Calculated properties

crystal & symmetry & case & theory & result & experiment \\
\hline
tetragonal BaWO$_{4}$ & - & uniaxially strained by -1.2% along [001] & DFT-HSE06 & a-axis length 5.679 Å; c-axis lattice parameter 12.56 Å; crystal density 6.315 g/cm3; mean nearest-neighbour (NN) spacing 1.942 Å; shortest center-to-vertex distance in the O coordination polyhedron 1.783 Å; maximum first-shell bond length around oxygen 1.783 Å & unstrained BaWO4 (tetragonal, I41/a): a = 5.65, c = 12.725 Å, density = 6.4 g/cm³ \\
β-BeO & - & -1% (001) biaxial strain & DFT-PBEsol & a-axis length 4.568 Å; c-axis lattice parameter 2.705 Å; crystal density 2.944 g/cm3; mean nearest-neighbour (NN) spacing 1.614 Å; shortest center-to-vertex distance in the Be coordination polyhedron 1.614 Å; maximum first-shell bond length around beryllium 1.662 Å & unstrained BeO (beta, tetragonal, P42/mnm): density = 2.69 g/cm³; unstrained BeO (β, P42/mnm): a = 4.75, c = 2.74 Å \\
GdTiO3 & P63/mmc & - & DFT-PBEsol & a-axis length 3.538 Å; c-axis lattice parameter 11.86 Å; crystal density 6.541 g/cm3; mean nearest-neighbour (NN) spacing 2.030 Å & - \\
Gd$_{3}$S$_{2}$F$_{4}$ & I4/mmm & uniaxially strained by -1.5% along [001] & DFT-PBEsol & a-axis length 3.885 Å; c-axis lattice parameter 19.05 Å; crystal density 7.065 g/cm3; mean nearest-neighbour (NN) spacing 2.495 Å; shortest center-to-vertex distance in the Gd coordination polyhedron 2.335 Å; maximum first-shell bond length around gadolinium 2.808 Å & - \\
LiGaSeS & I212121 & +1.5% biaxial strain in the (001) plane & DFT-r2SCAN & a-axis length 5.742 Å; b lattice parameter 5.874 Å; c-axis lattice parameter 10.35 Å; crystal density 3.573 g/cm3; mean nearest-neighbour (NN) spacing 2.368 Å; maximum first-shell bond length around sulfur 2.474 Å & - \\
pyrite FeS2 & Pa-3 & - & r²SCAN+D4 & a-axis length 5.383 Å & a = 5.417 Å (pyrite) \\
D022 TaPd$_{3}$ & - & tantalum-site tin, x_Sn = 11.1% & DFT-r2SCAN & a-axis length 3.910 Å; c-axis lattice parameter 7.992 Å; average distance from the dopant site to its 12 nearest neighbors 2.828 Å; per-atom volume change ΔV/V$_{0}$ 0.598 % & - \\
Cu$_{2}$ZnGeTe$_{4}$ & I-4 & - & DFT-r2SCAN & a-axis length 6.023 Å; c-axis lattice parameter 11.99 Å; crystal density 5.922 g/cm3; mean nearest-neighbour (NN) spacing 2.580 Å; shortest center-to-vertex distance in the Te coordination polyhedron 2.555 Å; maximum first-shell bond length around tellurium 2.646 Å & Cu2ZnGeTe4 (stannite, I-42m): density = 6.067 g/cm³ (300 K, X-ray) \\
BaCu2GeS3Se & P1 & +2% biaxial strain in the (100) plane & DFT-r2SCAN & a-axis length 6.178 Å; b lattice parameter 6.390 Å; c-axis lattice parameter 6.415 Å; crystal density 4.511 g/cm3; mean nearest-neighbour (NN) spacing 2.397 Å; shortest center-to-vertex distance in the S coordination polyhedron 2.235 Å & - \\
Sr2Zn3InAl4 & C222 & Ni substituting for Zn (4-fold site), 1 in 9 & DFT-r2SCAN & a-axis length 6.135 Å; b lattice parameter 6.155 Å; c-axis lattice parameter 11.29 Å; average distance from the dopant site to its 4 nearest neighbors 2.509 Å; per-atom volume change ΔV/V$_{0}$ -1.099 % & - \\
Cu$_{2}$Ti$_{3}$O$_{8}$ & C2/m & - & DFT-r2SCAN & a-axis length 9.660 Å; b lattice parameter 5.807 Å; c-axis lattice parameter 5.123 Å; crystal density 4.674 g/cm3; mean nearest-neighbour (NN) spacing 1.935 Å; β angle of the conventional unit cell 99.66 degrees & - \\
GaAl$_{3}$P$_{2}$As$_{2}$ & Amm2 & - & DFT-HSE06 & a-axis length 3.938 Å; b lattice parameter 7.877 Å; c-axis lattice parameter 11.14 Å; crystal density 3.483 g/cm3; mean nearest-neighbour (NN) spacing 2.398 Å & - \\
SnSi2 & I-4m2 & at 4 GPa & DFT-r2SCAN & a-axis length 4.039 Å; c-axis lattice parameter 17.24 Å; crystal density 4.130 g/cm3; mean nearest-neighbour (NN) spacing 2.452 Å; shortest center-to-vertex distance in the Si coordination polyhedron 2.377 Å; maximum first-shell bond length around silicon 2.538 Å & - \\
spinel ZnFe$_{2}$O$_{4}$ & Fd-3m & - & LAK & a-axis length 8.512 Å & a = 8.44 Å \\
MgYAuGa & F-43m & - & DFT-r2SCAN & a-axis length 6.879 Å; crystal density 7.753 g/cm3; mean nearest-neighbour (NN) spacing 2.979 Å & - \\
tetragonal CeC$_{2}$ & - & - & r²SCAN0 & a-axis length 3.892 Å; c-axis lattice parameter 6.466 Å & a = 3.878, c = 6.473 Å (tetragonal) \\
ReSTe & F-43m & Sn substituting for Re, 1 in 16 & DFT-r2SCAN & a-axis length 10.24 Å; average distance from the dopant site to its 3 nearest neighbors 2.615 Å; per-atom volume change ΔV/V$_{0}$ 3.098 % & - \\
SnGe$_{3}$Se$_{4}$ & Pm & - & r²SCAN+rVV10 & a-axis length 4.560 Å; b lattice parameter 3.877 Å; c-axis lattice parameter 11.09 Å; crystal density 5.526 g/cm3; mean nearest-neighbour (NN) spacing 2.581 Å; β angle of the conventional unit cell 90.26 degrees & - \\
Mg4PdBi & C2/c & - & DFT-r2SCAN & a-axis length 8.081 Å; b lattice parameter 12.68 Å; c-axis lattice parameter 5.613 Å; crystal density 4.987 g/cm3; mean nearest-neighbour (NN) spacing 2.727 Å; β angle of the conventional unit cell 107.2 degrees & - \\
CdZn$_{3}$STe$_{3}$ & Pmm2 & tellurium-site selenium (next to 2 Cd and 2 Zn), 1 out of 12 & DFT-r2SCAN & a-axis length 4.247 Å; b lattice parameter 8.586 Å; c-axis lattice parameter 5.965 Å; average distance from the dopant site to its 4 nearest neighbors 2.593 Å; per-atom volume change ΔV/V$_{0}$ -1.267 % & - \\
YCoAl$_{2}$ & Cmcm & uniaxially strained by +0.5% along [100] & DFT-r2SCAN & a-axis length 4.023 Å; b lattice parameter 10.14 Å; c-axis lattice parameter 6.935 Å; crystal density 4.738 g/cm3; mean nearest-neighbour (NN) spacing 2.532 Å; shortest center-to-vertex distance in the Al coordination polyhedron 2.452 Å & - \\
B$_{5}$N$_{3}$PAs & Imm2 & under 8 GPa pressure & DFT-r2SCAN & a-axis length 2.836 Å; b lattice parameter 2.847 Å; c-axis lattice parameter 20.04 Å; crystal density 4.145 g/cm3; mean nearest-neighbour (NN) spacing 1.712 Å; shortest center-to-vertex distance in the B coordination polyhedron 1.644 Å & - \\
SrPb$_{2}$SnTe$_{4}$ & P4/mmm & - & DFT-r2SCAN & a-axis length 4.620 Å; c-axis lattice parameter 13.17 Å; crystal density 6.681 g/cm3; mean nearest-neighbour (NN) spacing 3.237 Å & - \\
cubic antiperovskite Fe$_{3}$ZnC & - & - & DFT-r2SCAN & a-axis length 3.816 Å & - \\
TmAu$_{3}$ & Pmmn & - & vdW-DF-cx & a-axis length 4.938 Å; b lattice parameter 5.986 Å; c-axis lattice parameter 5.072 Å & a = 5.068, b = 6.03, c = 4.93 Å (diffraction, on the paper's own axes) \\
EuOBr & P4/nmm & +0.8% uniaxial strain along [001] & rev-vdW-DF2 & a-axis length 3.931 Å; c-axis lattice parameter 7.906 Å; crystal density 6.737 g/cm3; mean nearest-neighbour (NN) spacing 2.596 Å; shortest center-to-vertex distance in the Eu coordination polyhedron 2.300 Å; maximum first-shell bond length around europium 2.300 Å & unstrained EuOBr (P4/nmm): a = 3.924, c = 8.015 Å (diffraction); unstrained EuOBr (P4/nmm): density = 6.67 g/cm³ \\
Hg$_{2}$PoTe & P4/mmm & - & DFT-r2SCAN & a-axis length 4.371 Å; c-axis lattice parameter 6.153 Å; crystal density 10.42 g/cm3; mean nearest-neighbour (NN) spacing 3.076 Å; shortest center-to-vertex distance in the Po coordination polyhedron 3.076 Å; maximum first-shell bond length around polonium 3.091 Å & - \\
NiPt$_{2}$Au$_{9}$ & C2/m & -1.5% (001) biaxial strain & DFT-r2SCAN & a-axis length 4.883 Å; b lattice parameter 8.454 Å; c-axis lattice parameter 9.668 Å; crystal density 18.73 g/cm3; mean nearest-neighbour (NN) spacing 2.798 Å; shortest center-to-vertex distance in the Ni coordination polyhedron 2.786 Å & - \\
In6P3AsSb2 & P3m1 & - & DFT-r2SCAN & a-axis length 4.349 Å; c-axis lattice parameter 21.41 Å; crystal density 5.212 g/cm3; mean nearest-neighbour (NN) spacing 2.615 Å & - \\
Ca$_{2}$MgPt$_{4}$Al$_{3}$ & P-4m2 & magnesium-site indium, 1 out of 4 & DFT-r2SCAN & a-axis length 4.248 Å; c-axis lattice parameter 10.58 Å; average distance from the dopant site to its 8 nearest neighbors 2.839 Å; per-atom volume change ΔV/V$_{0}$ 1.285 % & - \\
InAl$_{4}$As$_{3}$Sb$_{2}$ & C2 & aluminum-site silicon (next to 2 As and 2 Sb), 1 out of 12 & DFT-r2SCAN & a-axis length 13.19 Å; b lattice parameter 5.943 Å; c-axis lattice parameter 9.383 Å; average distance from the dopant site to its 4 nearest neighbors 2.541 Å; per-atom volume change ΔV/V$_{0}$ -0.065 % & - \\
CsKMgPb & P21/m & Be substituting for Mg, 1 in 8 & DFT-r2SCAN & a-axis length 7.028 Å; b lattice parameter 6.563 Å; c-axis lattice parameter 7.840 Å; average distance from the dopant site to its 2 nearest neighbors 2.484 Å; per-atom volume change ΔV/V$_{0}$ -2.369 % & - \\